First-principles data

| compound | symmetry | system | observed | theory | result |
|---|---|---|---|---|---|
| CaPd3Sn2 | C2/m | - | - | r2SCAN meta-GGA | minimum Pd–Sn interatomic distance 2.61 angstrom; minimum Ca–Pd interatomic distance 3.15 angstrom; minimum Ca–Sn interatomic distance 3.26 angstrom |
| spinel MgFe2O4 | - | - | volume 10.43 Å³/atom (diffraction) | r²SCAN+U | atomic volume 11 Å3/atom |
| Cd(BF4)2 | C2/c | - | - | r2SCAN meta-GGA | Cd 4d orbital occupancy per atom 10; mean energy of the filled cadmium 4d states measured from the valence band edge -4.32 eV; B 2p orbital occupancy per atom 0.8; mean energy of the filled boron 2p states measured from the valence band edge -4.15 eV; F 2p orbital occupancy per atom 5.6; mean energy of the filled fluorine 2p states measured from the valence band edge -1.95 eV |
| BaCo2(AsO4)2 | R-3 | evaluated at temperature T = 300 K | - | r²SCAN+U | lattice thermal conductivity along the a axis within a single 100 nm grain 3.0 W/m-K; b-axis lattice thermal conductivity of a single 100 nm grain 3.0 W/m-K; phonon thermal conductivity in the c direction inside one 100 nm grain 1.3 W/m-K |